Benchmark for monteponite (CdO)

LO phonon
- calculated, HSE06: 471 cm⁻¹
- calculated, HSE06+D3: 490 cm⁻¹
- calculated, HSEsol: 484 cm⁻¹
- calculated, r²SCAN+D3: 464 cm⁻¹
- calculated, r²SCANh: 475 cm⁻¹
- calculated, r²SCAN+D4: 461 cm⁻¹
- calculated, r²SCAN0: 500 cm⁻¹
- calculated, PBE0: 474 cm⁻¹
- calculated, B3LYP: 451 cm⁻¹
- lab: 527 cm⁻¹ (cubic)
- lab: 65.5 meV, or 528 cm⁻¹

Density
- calculated, r²SCAN: 8.18 g/cm³
- calculated, PBE+D3(BJ): 8.077 g/cm³
- calculated, PBEsol: 8.2 g/cm³
- calculated, HSE06+D3: 8.43 g/cm³
- calculated, r²SCAN+rVV10: 8.28 g/cm³
- calculated, rev-vdW-DF2: 7.991 g/cm³
- calculated, r²SCAN+D3(BJ): 8.181 g/cm³
- calculated, HSE06: 8.18 g/cm³
- calculated, r²SCANh: 8.25 g/cm³
- calculated, rVV10: 7.805 g/cm³
- calculated, LDA: 8.449 g/cm³
- calculated, PBE: 7.797 g/cm³
- lab: 8.15 g/cm³ (rock-salt)
- lab: 8.2 g/cm³ (rock-salt)
- lab: 8.2386 g/cm³ (monteponite, X-ray)

Static dielectric constant
- calculated, HSEsol: 17.1
- calculated, r²SCAN0: 15.9
- calculated, HSE06: 18.6
- calculated, HSE06+D3: 16.4
- calculated, r²SCAN+D4: 16.9
- calculated, PBE0: 18.4
- calculated, B3LYP: 21.2
- calculated, r²SCAN+D3: 16.6
- calculated, r²SCANh: 16.7
- lab: 21.9
- lab: 18.1
- lab: 22

Lattice constant a
- calculated, HSE06+D3: 4.66 Å
- calculated, PBE: 4.783 Å
- calculated, AM05: 4.695 Å
- calculated, vdW-DF2: 4.867 Å
- calculated, PBE0: 4.704 Å
- calculated, optB86b-vdW: 4.719 Å
- calculated, HSE06: 4.705 Å
- calculated, r²SCAN: 4.724 Å
- calculated, revPBE+D3: 4.727 Å
- calculated, RPBE: 4.824 Å
- calculated, LDA: 4.649 Å
- calculated, SCAN: 4.699 Å
- calculated, PBEsol: 4.703 Å
- calculated, revTPSS: 4.71 Å
- lab: 4.694 Å (cubic)

Debye temperature
- calculated, PBE: 333.3 K
- calculated, PBE0: 364 K
- calculated, vdW-DF2: 328 K
- calculated, rSCAN: 364.6 K
- calculated, MS2: 352 K
- calculated, rVV10: 341 K
- calculated, HSE06+D3: 376 K
- calculated, HSE06: 362 K
- calculated, LAK: 375 K
- calculated, r²SCAN+D3(BJ): 369.1 K
- calculated, LDA: 354.3 K
- calculated, r²SCAN: 363 K
- calculated, r²SCANh: 370 K
- calculated, PBEsol: 346.4 K
- lab: 255 K (NaCl structure, diffraction, divalent-ion scattering factors, X-ray Debye-Waller factors)
- lab: 415 K (cubic)
- lab: 450 K

TO phonon
- calculated, r²SCAN0: 272 cm⁻¹
- calculated, r²SCAN: 264 cm⁻¹
- calculated, PBE+D3: 249 cm⁻¹
- calculated, SCAN: 268 cm⁻¹
- calculated, vdW-DF2: 210 cm⁻¹
- calculated, vdW-DF-cx: 260 cm⁻¹
- calculated, rVV10: 239 cm⁻¹
- calculated, PBE0: 250 cm⁻¹
- calculated, LDA: 269 cm⁻¹
- calculated, PBE: 228 cm⁻¹
- calculated, HSE06: 249 cm⁻¹
- calculated, PBEsol: 253 cm⁻¹
- calculated, HSE06+D3: 274 cm⁻¹
- calculated, RPBE: 207 cm⁻¹
- lab: 32.5 meV, or 262 cm⁻¹
- lab: 270 cm⁻¹ (cubic)

Bulk modulus
- calculated, rVV10: 129.9 GPa
- calculated, PBE: 126.8 GPa
- calculated, LDA: 164.6 GPa
- calculated, PET-MAD-S 1.6 (machine-learned potential): 147.7 GPa
- calculated, PET-OMAD-S (machine-learned potential): 138.4 GPa
- calculated, r²SCAN: 149 GPa
- calculated, r²SCAN+rVV10: 155 GPa
- calculated, rev-vdW-DF2: 136.4 GPa
- calculated, CHGNet 0.3.0 (machine-learned potential): 104.1 GPa
- calculated, HSE06: 145 GPa
- calculated, AM05: 139.5 GPa
- calculated, PBE+D3: 123.8 GPa
- calculated, PBEsol: 146.2 GPa
- calculated, vdW-DF2: 111.9 GPa
- lab: 148 GPa (monteponite, 298 K, isothermal, K' fixed at 4)
- lab: 140 GPa

Direct gap
- calculated, HSE12s: 2.50 eV
- calculated, HSE06: 2.27 eV
- calculated, r²SCAN: 1.46 eV
- calculated, HSE12: 2.70 eV
- calculated, LAK: 1.37 eV
- calculated, HSE03: 1.94 eV
- calculated, r²SCAN+rVV10: 1.49 eV
- calculated, HSE06+D3: 2.47 eV
- calculated, PBE0: 2.92 eV
- calculated, MGGAC: 1.54 eV
- calculated, r²SCANh: 2.22 eV
- calculated, r²SCAN+D3: 1.53 eV
- calculated, GW (G0W0 from HSE06): 2.53 eV
- calculated, B3LYP: 2.36 eV
- lab: 2.29 eV (smallest direct gap, polycrystal, optical, degenerate n-type, annealed at 1000 C, Burstein shifted, photocurrent spectroscopy)
- lab: 2.35 eV (smallest direct gap, rocksalt, direct optical gap)
- lab: 2.2 eV (smallest direct gap)
- lab: 2.28 eV (smallest direct gap, 100 K, thermoreflectance)

Entropy at 300 K
- calculated, PBEsol: 57.04 J/(K mol CdO)
- calculated, r²SCAN: 55.28 J/(K mol CdO)
- calculated, PET-OMAD-S (machine-learned potential): 57.76 J/(K mol CdO)
- calculated, PBE: 58.94 J/(K mol CdO)
- calculated, LDA: 55.76 J/(K mol CdO)
- lab: 54.8 J/(mol K) (standard entropy, monteponite, 298.15 K)
- lab: 55 J/(mol K) (standard entropy, cubic)
- lab: 54.81 J/(mol K) (standard entropy, 298 K)
- lab: 54.85 J/(mol K) (standard entropy, 298 K)

Heat capacity at 300 K
- calculated, r²SCAN: 45.1 J/(K mol CdO)
- calculated, PET-OMAD-S (machine-learned potential): 45.68 J/(K mol CdO)
- calculated, PBE: 46.26 J/(K mol CdO)
- calculated, PBEsol: 45.72 J/(K mol CdO)
- calculated, LDA: 45.34 J/(K mol CdO)
- lab: 43.4 J/(mol K) (heat capacity, rock-salt)
- lab: 43.43 J/(mol K) (heat capacity)
- lab: 43.6 J/(mol K) (heat capacity, rock-salt, 298 K)
- lab: 43 J/(mol K) (heat capacity, 298 K)